At the r2SCAN+rVV10 level, Rb2PdI2Cl4 (I4/mmm, No. 139) shows a cell volume per atom of 30.5 A^3/atom.
At the r²SCAN level, BaTi12Tc10Bi2 (P4/mmm, No. 123) shows a cell volume per atom of 17.7 A^3/atom.
According to r²SCAN, cristobalite-type AlPO4 (I-4, No. 82) ((001)-plane biaxial strain: -1%) has a cell volume per atom of 15.2 A^3/atom. Measurements on unstrained AlPO4 (P3121) find a volume of 12.89 Å³/atom (diffraction).
At the r2SCAN+U+rVV10 level, KCdCo2Br8 (P1, No. 1) shows a cell volume per atom of 29.7 A^3/atom.